{"compound": "tetragonal YRu2Ge2", "space_group": "I4/mmm, no. 139", "method": "r2SCAN", "α_sol (flat surface) [%]": 50, "negative of the ratio of the real to the imaginary part of the permittivity at 633 nm": 0.00, "reflectivity at 633 nm [%]": 47, "visible light transmittance of a film 10 nm thick [%]": 30, "reflectance contrast between polarisations at 633 nm [points]": 5, "intermediate principal plasma energy normalized to the largest": 0.72}
{"compound": "cubic ordered Mg0.75Zn0.25O", "space_group": "Pm-3m, no. 221", "system": "-3% biaxial strain parallel to (001)", "method": "PBEsol+D3(BJ)", "remark": "doubtful", "directional harmonic mean hole mass ⟨1/m_h*⟩⁻¹ [m_e]": 0.801}
{"compound": "orthorhombic-I HfO2", "space_group": "Pbca", "system": "(001) surface, 10.1 Å film", "experiment": "bulk HfO2 (phase not stated): smallest direct gap = 5.9 eV", "method": "PBEsol", "calculated minimum direct band gap [eV]": 3.469}
{"compound": "orthorhombic SrCuO2F", "space_group": "Cmme, no. 67", "system": "temperature: 300", "method": "Boltzmann equation in PET-MAD, on a structure that the potential relaxed and DFT didn't", "wave-like tunneling fraction of κ_L at room temperature from the Boltzmann transport equation with a machine learning potential [%]": 4, "relative contribution of four-phonon processes to the scattering of heat-carrying modes at room temperature, from the Boltzmann transport equation with a machine-learned potential [%]": 9, "phonon mean free path at which the normalized cumulative κ_L reaches 0.5 (BTE with an MLFF, T = 300 K) [nm]": 21.4}
{"compound": "cubic YAg", "space_group": "Pm-3m, no. 221", "method": "LDA", "density of states N(E) averaged over approximately E_F ± 0.2 eV [states/eV per atom]": 0.661, "mean Fermi speed [10⁵ m/s]": 5.448}
{"compound": "hexagonal Ir2B", "space_group": "P63/mmc, no. 194", "method": "r2SCAN", "magnetization M [Bohr magnetons per atom]": 0.00}
{"compound": "B2 AuZn", "system": "+1.6% biaxial (001) strain at constant perpendicular cell length", "method": "LDA", "density of states N(E) averaged over approximately E_F ± 0.2 eV [states/eV per atom]": 0.235, "mean Fermi speed [10⁵ m/s]": 14.88}
{"compound": "monoclinic Cd5Se4I2", "space_group": "Pm, no. 6", "method": "r2SCAN", "maximum eigenvalue of the hole effective-mass tensor [m_e]": 19.26, "VB1–VB2 splitting at the VBM [eV]": 0.10, "minimum energy separation to the next conduction band for states near the CBM [eV]": 1.30, "smallest energy separation to the next band among states near the valence band maximum [eV]": 0.03}
{"compound": "trigonal SrGaGeH", "space_group": "P3m1, no. 156", "method": "LDA", "V/N [Å3/atom]": 18.1}
{"compound": "monoclinic ordered Cs0.5Rb0.5Sn", "space_group": "C2/c, no. 15", "method": "r2SCAN", "V/N [Å3/atom]": 47.0}
{"compound": "cubic Na3AsS4", "space_group": "I-43m, no. 217", "method": "DD-RSH-CAM with spin-orbit coupling", "offset of the lowest direct gap above the band gap calculated with DD-RSH-CAM [eV]": 0.00}
{"compound": "rhombohedral MgGeN2", "space_group": "R-3m, no. 166", "method": "PBEsol", "directional harmonic mean hole mass ⟨1/m_h*⟩⁻¹ [m_e]": 0.696}
{"compound": "Mg3As2", "space_group": "C2/m", "experiment": "Mg3As2 (Pn-3m): volume = 22.70 Å³/atom (diffraction)", "method": "PBEsol", "V/N [Å3/atom]": 21.0}
{"compound": "cubic ordered Zn0.75Hg0.25Te", "space_group": "P-43m, no. 215", "method": "PBEsol", "v_t (polycrystal) [km/s]": 1.788, "Debye characteristic temperature from elastic data [K]": 192.8}
{"compound": "YGaN2", "space_group": "P-4m2", "system": "+1.5% biaxial strain in the (110) plane", "method": "PET-MAD-S 1.6 (machine-learned potential)", "total energy per atom referenced to zero strain [meV/atom]": 2.786, "average in-plane normal stress (+ tensile, − compressive) [GPa]": 1.943}
{"compound": "cubic NaLi3TiSe4", "space_group": "P-43m, no. 215", "system": "temperature: 600, doping: 21", "method": "r2SCAN", "conductivity effective mass m*_c at 600 K for an electron concentration of 10²¹ cm⁻³ [m_e]": 3.59, "electron complexity factor at 600 K and n = 10²¹ cm⁻³": 1.3, "n-type PF_max (best axis, 600 K, τ = 10 fs) [μW/(cm K²)]": 27.2, "inertial (conductivity) effective mass at 10²¹ holes/cm³ and 600 K [m_e]": 2.26, "N_v*K* (p = 10²¹ cm⁻³, T = 600 K)": 1.8, "p-type PF_max (best axis, 600 K, τ = 10 fs) [μW/(cm K²)]": 32.1}
{"compound": "orthorhombic BaThO3", "space_group": "Imma, no. 74", "experiment": "BaThO3 (Pm-3m): volume = 17.98 Å³/atom (diffraction)", "method": "r²SCANh", "V/N [Å3/atom]": 18.3}
{"compound": "orthorhombic Cs2YbI4", "space_group": "Cmce, no. 64", "system": "non-spin-polarized", "method": "r²SCAN+rVV10", "ρ [g cm⁻³]": 4.53, "atomisation energy per atom [eV atom⁻¹]": 3.14}
{"compound": "rhombohedral KLuS2", "space_group": "R-3m, no. 166", "method": "r²SCAN+rVV10", "E_form [eV atom⁻¹]": -2.17}
{"compound": "orthorhombic Na2PtO2", "space_group": "Immm, no. 71", "system": "-2.4% biaxial strain parallel to (001)", "method": "LDA", "directional harmonic mean hole mass ⟨1/m_h*⟩⁻¹ [m_e]": 2.263, "total energy per atom referenced to zero strain [meV/atom]": 9.521, "average in-plane normal stress (+ tensile, − compressive) [GPa]": -4.997}
{"compound": "monoclinic In2S3", "space_group": "Cc, no. 9", "experiment": "In2S3 (I41/amd): bulk modulus = 57 GPa (powder, 300 K, synchrotron X-ray diffraction in a diamond anvil cell)", "method": "PET-OMAD-S (machine-learned potential)", "compression modulus [GPa]": 21}
{"compound": "antifluorite Na2Se", "space_group": "Fm-3m", "system": "+1% biaxial strain in the (001) plane", "method": "PBE+D3(BJ)", "total energy per atom referenced to zero strain [meV/atom]": 0.839, "average in-plane normal stress (+ tensile, − compressive) [GPa]": 0.519}
{"compound": "tetragonal ZrIn", "space_group": "P4/nmm, no. 129", "method": "rVV10", "density of states N(E) averaged over approximately E_F ± 0.2 eV [states/eV per atom]": 1.340, "mean Fermi speed [10⁵ m/s]": 3.013}
{"compound": "magnesium-doped AlN with a dopant concentration of 10^17.9 cm⁻³, annealed at 850 °C after growth at 900 °C, an anion share of 1 and a hydrogen partial pressure of 10^0 bar", "method": "VASP (PBEsol with hybrid band edges)", "remark": "hydrogen from H2 or its compound with the anion, whichever gives it the lower chemical potential", "acceptor binding energy [eV]": 1.22}